First-principles data

According to r2SCAN+rVV10, monoclinic K5SnBi3 (P2_1/c) has a computed lowest direct bandgap of 0.32 eV and a computed electronic band gap Eg with SOC included of 0.00 eV.

According to B3LYP, hexagonal ordered K0.5Na0.5O (P6_3/mmc) has a computed lowest direct bandgap of 3.79 eV and a theoretical density of 2.48 g cm⁻³.

At the HSE06 level, orthorhombic Cd7P10 (Fdd2) shows a computed lowest direct bandgap of 1.85 eV and a computed electronic band gap Eg with SOC included of 1.76 eV.

At the HSE06 level, rhombohedral AlGePo (R-3m) shows a computed lowest direct bandgap of 0.61 eV, a computed electronic band gap Eg with SOC included of 0.32 eV and a computed min. direct gap (incl. SOC) of 0.32 eV.

At the HSE06 level, monoclinic Na2MnZr2S6 (C2/m) shows a computed lowest direct bandgap of 2.08 eV.

According to HSE06, trigonal RbSrScCl6 (P-31c) has a computed lowest direct bandgap of 5.89 eV and a computed electronic band gap Eg with SOC included of 5.88 eV.

At the HSE06 level, Pb3Ga4Al6GeO20 (C2/m) shows a computed lowest direct bandgap of 4.55 eV.

According to HSE06, SrLa2MnAl2O9 (I4/mmm) has a computed lowest direct bandgap of 1.77 eV, a theoretical density of 6.33 g cm⁻³ and an energy above the lowest-energy combination of other phases of 14 meV per atom.

At the HSE06 level, trigonal LaMgAgAs2 (P3m1) shows a computed lowest direct bandgap of 1.81 eV and a computed electronic band gap Eg with SOC included of 1.08 eV.

According to GW (G₀W₀@HSE06), tetragonal Hg2GeSiAs4 (I-4) has a computed lowest direct bandgap of 0.11 eV, a quasiparticle renormalization factor Z at the VBM of 0.75 and a Z factor at the conduction band edge of 0.76.

According to HSE06, triclinic C6H13Cl2NO (P-1) has a computed lowest direct bandgap of 6.54 eV and a computed electronic band gap Eg with SOC included of 6.39 eV.

At the r2SCAN+rVV10 level, 2H-MoSe2 shows a computed lowest direct bandgap of 1.53 eV. As measured, it has a smallest direct gap of 1.42 eV (bulk).

According to HSE06, ZnCo2O4 (Fd-3m) has a computed lowest direct bandgap of 4.04 eV. When ZnCo2O4 (Fd-3m) is measured, the optical gap is 2.26 eV (film, optical transmission).

According to HSE06, Hg3TeS2 (Cc) has a computed lowest direct bandgap of 0.12 eV.

According to HSE06, hexagonal Ta3SeI7 (P6_3mc) has a computed lowest direct bandgap of 1.25 eV, a computed electronic band gap Eg with SOC included of 1.20 eV and a computed min. direct gap (incl. SOC) of 1.20 eV.

At the HSE06 level, monoclinic K3CuCd2F9 (C2/m) shows a computed lowest direct bandgap of 4.13 eV.